Computed values

Formula  Symmetry  System  Method  Remark  Result  experiment
barium calcium tungstate (Ba2CaWO6)  #87  -  GW (G0W0@r²SCAN)  -  computed E_gap 4.79 eV  band gap 3.6 eV (powder, diffuse reflectance)
Ba2Mg(CO3)3  #159  -  r2SCAN meta-GGA  -  volume per atom 13.4 A^3/atom  -
indium bismuthide (InBi)  #129  (110) biaxial strain, ε = +2.4%  r2SCAN meta-GGA  doubtful: the k-mesh, or the interpolation on it, may be too coarse  density of states within about 0.2 eV of the Fermi energy 0.238 states/eV per atom; average Fermi velocity 5.603 10⁵ m/s  -
orthorhombic lanthanum tantalate  -  -  r²SCAN with HSE06 band edges  The perfect crystal gains by a distortion that a defect or a carrier set off in another calculation, so it is probably unstable at 0 K, and these numbers are for the undistorted form  p-type pinning energy E_pin(p) − E_VBM 1.66 eV  -
Cu6CoSnS8  #216  -  r2SCAN meta-GGA  -  Fermi-level density of states 0.70 per eV per atom  -
TiV2O4  #227  temperature: 300  Boltzmann equation in the hybrid HSE06  -  avg. phonon linewidth/frequency (300 K, BTE, HSE06) 0.94 %  -
Ag(111) on SrO(001) (rock salt structure)  -  -  r²SCAN+rVV10  this method failed a lab check: a work of adhesion's change between two substrates  interface separation energy 0.730 J/m²; adhesion energy Wad (capped at twice the metal's surface energy) 0.728 J/m²; θc 114 degrees  -
Ga2BiSbO8  #65  -  r2SCAN meta-GGA  -  volume per atom 11.2 A^3/atom  -